DFT results

According to r²SCAN+rVV10, ClPa2Se4 in Ima2 has a volume of 28.0 Å³/atom.
According to HSE06, Ge2As3P in Cm has a volume of 25.6 Å³/atom.
According to Stillinger-Weber (force field), Cd5Se3Te3Zn in P3m1 has a volume of 29.8 Å³/atom.
At the r2SCAN level, Ru4Ta3 in Pnma shows a volume of 15.5 Å³/atom.
At the SevenNet-l3i5+D3(BJ) (machine-learned potential) level, scandium orthoniobate in I4_1/amd shows a volume of 13.3 Å³/atom.
According to r2SCAN, Ir5PtSc6 in Cmmm has a volume of 16.7 Å³/atom.
At the r2SCAN level, CuIn2LiSe4 in I-42m shows a volume of 25.3 Å³/atom.
At the r²SCAN+rVV10 level, Ba2BiInSe5 in Cmc21 shows a volume of 30.4 Å³/atom. When Ba2BiInSe5 (Cmc21) is measured, the volume is 30.29 Å³/atom (293 K, diffraction).
At the r2SCAN level, Al9Ru5Y2 in I4/mmm shows a volume of 15.7 Å³/atom.
At the r²SCAN+U level, MnFeTi(PO4)3 in R3c shows a volume of 12.3 Å³/atom.
At the LDA level, Bi5S3SbTe6 in Cm shows a volume of 30.3 Å³/atom.
At the r2SCAN level, MoN4Zr4 in I4/m (biaxially strained by -0.75% in the (001) plane) shows a volume of 12.6 Å³/atom.
At the HSEsol level, HgGaSbTe in R3m shows a volume of 30.8 Å³/atom.
According to HSE06, Na2LiMoO3F3 in R3 has a volume of 12.5 Å³/atom.
According to r²SCAN+D3(BJ), Nb2PtS6 in C2/m has a volume of 19.5 Å³/atom.
At the r²SCAN+rVV10 level, BrSe2Tl5 in I4/mcm shows a volume of 30.0 Å³/atom.